DFT results

monoclinic Y$_{6}$In$_{3}$Al (space group P2$_{1}$/m, #11) / r2SCAN meta-GGA / average volume per atom 27.2 Å³/atom
triclinic Bi$_{6}$Se$_{4}$S$_{2}$Te$_{3}$ (space group P$\bar{1}$, #2) / PET-MAD-S 1.6+D3(BJ) (machine-learned potential) / average volume per atom 30.1 Å³/atom
trigonal Mg$_{2}$Hf$_{2}$Te$_{4}$IBr$_{3}$ (space group P3m1, #156) / r²SCAN+rVV10 / average volume per atom 30.1 Å³/atom
Rb3Y2(BO3)3 (space group Pna21) / r2SCAN meta-GGA / average volume per atom 15.0 Å³/atom [experimental value: volume 14.88 Å³/atom (113 K, diffraction)]